| Crystal | Symmetry | observed | Theory | Remark | Maximum zone-center phonon frequency (no LO-TO splitting) [cm-1] |
|---|---|---|---|---|---|
| hexagonal ScAlO3 | P63/mmc | - | r²SCAN | without LO-TO splitting | 800 |
| tetragonal GeO2 | I-42d | GeO2 (rutile, P42/mnm): highest zone-centre phonon 870 cm⁻¹ (single crystal, nonpolarized backscattering Raman) | r²SCAN | without LO-TO splitting | 937 |
| rhombohedral ordered Sc0.5Ga0.5N | R-3m | - | PBEsol | without LO-TO splitting | 638 |
| B1 NaCl | - | NaCl (Fm-3m): highest zone-centre phonon 164 cm⁻¹ (film, far-infrared transmission) | PBE | without LO-TO splitting | 152 |